DFT results

marcasite-type ruthenium diantimonide by vdW-DF3-opt2 → lattice constant a 5.989 Å, lattice constant b 6.720 Å, lattice constant c 3.210 Å [measured: a = 5.951, b = 6.674, c = 3.179 Å (diffraction, on the paper's own axes)]
SnPt2O6 (space group C2/m) by HSE06+D3 → lattice constant a 12.51 Å, lattice constant b 3.131 Å, lattice constant c 5.670 Å, density 9.074 g/cm³, mean distance to the nearest neighbour 2.018 Å, β of the conventional cell 94.24 °
YScV2O8 (space group I-4), -1.5% biaxial strain in the (001) plane by r²SCAN → lattice constant a 4.867 Å, lattice constant c 11.08 Å, density 4.603 g/cm³, mean distance to the nearest neighbour 1.805 Å, shortest distance from Sc to its first shell of neighbours 2.191 Å, longest distance from Sc to its first shell of neighbours 2.302 Å
CsCuSe (space group Cmcm), uniaxial strain ∥ [100]: +1.2% by r²SCAN → lattice constant a 5.603 Å, lattice constant b 15.43 Å, lattice constant c 5.132 Å, density 4.123 g/cm³, mean distance to the nearest neighbour 2.729 Å, shortest distance from Se to its first shell of neighbours 2.268 Å
NbW₃Se₈ (space group Pmm2), substitutional Cl impurity at the Se site (Cl_Se) (site 2 of 4), sublattice concentration 1/16 by r2SCAN+D3(BJ) → lattice constant a 3.328 Å, lattice constant b 12.73 Å, lattice constant c 5.768 Å, mean distance from the doped site to its 3 nearest neighbours 2.491 Å, change in volume per atom -2.233 %
MgAg₂SnSe₄ (space group I4̄2m), substitutional Si impurity at the Sn site (Si_Sn), sublattice concentration 1/4 by r²SCAN → lattice constant a 5.893 Å, lattice constant c 12.36 Å, mean distance from the doped site to its 4 nearest neighbours 2.304 Å, change in volume per atom -2.146 %
Nb₂MoAlC₂ (space group P6₃mc) by r²SCAN → lattice constant a 3.085 Å, lattice constant c 18.98 Å, density 7.065 g/cm³, mean distance to the nearest neighbour 2.269 Å
MgTi₂O₄ (space group Fd3̄m), uniaxial strain ∥ [111]: -1.2% by r²SCAN → lattice constant a 8.451 Å, density 4.051 g/cm³, mean distance to the nearest neighbour 1.975 Å, shortest distance from Ti to its first shell of neighbours 2.047 Å, longest distance from Ti to its first shell of neighbours 2.049 Å, mean transverse strain 0.405 % [measured: unstrained MgTi2O4 (spinel, Fd-3m): a = 8.474 Å (normal spinel), density = 4.05 g/cm³ (pycnometry)]
Sr2FeO2F2 (space group I4/mmm), -2.4% uniaxial strain along [110] by r²SCAN → lattice constant a 3.960 Å, density 4.920 g/cm³, mean distance to the nearest neighbour 2.260 Å, shortest distance from F to its first shell of neighbours 2.470 Å, mean transverse strain 0.557 %
Sn2S3Se (space group P-1), -1.2% biaxial strain in the (001) plane by r2SCAN+D3(BJ) → lattice constant a 6.402 Å, lattice constant b 7.310 Å, lattice constant c 7.400 Å, density 4.818 g/cm³, mean distance to the nearest neighbour 2.580 Å, shortest distance from Se to its first shell of neighbours 2.672 Å
rock-salt MnO (space group Fm-3m) by HSEsol → lattice constant a 4.385 Å [measured: a = 4.44 Å (fcc lattice)]
Mn3Sn2 (space group R-3m) by GGA-PBEsol (remark: not the ground state) → lattice constant a 5.289 Å, lattice constant c 19.04 Å, density 8.688 g/cm³, mean distance to the nearest neighbour 2.520 Å, shortest distance between two atoms 2.417 Å
Cr₂PdTe₆ (space group P3̄1m), 2 GPa by GGA-PBEsol → lattice constant a 6.606 Å, lattice constant c 5.572 Å, density 7.697 g/cm³, mean distance to the nearest neighbour 2.641 Å, shortest distance from Te to its first shell of neighbours 2.634 Å, longest distance from Te to its first shell of neighbours 2.699 Å
BaV₆O₁₁ (space group P6₃/mmc) by HSE → lattice constant a 5.825 Å, lattice constant c 13.300 Å
CaZnSiGeN₄ (space group I4̄), -1% isotropic strain within the (001) plane by HSE → lattice constant a 4.814 Å, lattice constant c 8.187 Å, density 4.589 g/cm³, mean distance to the nearest neighbour 1.882 Å, shortest distance from Zn to its first shell of neighbours 2.146 Å, longest distance from Zn to its first shell of neighbours 2.146 Å
RaN₂ (space group C2/c), -0.75% isotropic strain within the (010) plane by r²SCAN → lattice constant a 7.297 Å, lattice constant b 4.556 Å, lattice constant c 7.482 Å, density 7.023 g/cm³, mean distance to the nearest neighbour 1.733 Å, shortest distance from Ra to its first shell of neighbours 2.739 Å
CaAg3Ga3 (space group P21/m) by GGA-PBEsol → lattice constant a 6.653 Å, lattice constant b 4.359 Å, lattice constant c 9.448 Å, density 7.408 g/cm³, mean distance to the nearest neighbour 2.683 Å, β of the conventional cell 110.4 °
MgAl₁₁N₈As₄ (space group P3m1), long dopant–dopant distance by r²SCAN → lattice constant a 6.713 Å, lattice constant c 17.09 Å, shortest distance between the two Mg atoms 6.078 Å
CaAl2Si2O7(OH)2·H2O (space group Cmcm) by AM05 → lattice constant a 5.843 Å, lattice constant b 8.858 Å, lattice constant c 13.140 Å [measured: a = 5.85, b = 8.79, c = 13.122 Å (orthorhombic room-temperature phase (Cmcm), 300 K, X-ray diffraction, on the paper's own axes)]
PtTeSe (space group P2/m) by r2SCAN+D3(BJ) → lattice constant a 5.284 Å, lattice constant b 3.884 Å, lattice constant c 6.722 Å, density 9.673 g/cm³, mean distance to the nearest neighbour 2.580 Å, mean distance from Te to its 3 nearest neighbours 2.682 Å
roquesite (copper indium disulfide) by GGA-PBEsol → lattice constant a 5.485 Å, lattice constant c 11.042 Å [measured: a = 5.528, c = 11.08 Å (chalcopyrite, 298 K)]
shandite-type Ni₃In₂Se₂, -0.75% isotropic strain within the (112̄0) plane by r²SCAN → lattice constant a 5.397 Å, lattice constant c 14.05 Å, density 7.863 g/cm³, mean distance to the nearest neighbour 2.403 Å, shortest distance from Ni to its first shell of neighbours 2.261 Å, longest distance from Ni to its first shell of neighbours 2.265 Å [measured: unstrained Ni3In2Se2 (R-3m): a = 5.42, c = 14.214 Å (powder XRD)]
Mo₂SSe₃ (space group Cm), 0.5 GPa by r2SCAN+rVV10 → lattice constant a 11.76 Å, lattice constant b 6.513 Å, lattice constant c 8.633 Å, density 6.211 g/cm³, mean distance to the nearest neighbour 2.481 Å, shortest distance from Se to its first shell of neighbours 2.490 Å
Ti2Mo8AlNi (space group P-1), at 9 GPa by r²SCAN → lattice constant a 4.987 Å, lattice constant b 6.290 Å, lattice constant c 6.747 Å, density 8.970 g/cm³, mean distance to the nearest neighbour 2.599 Å, shortest distance from Al to its first shell of neighbours 2.683 Å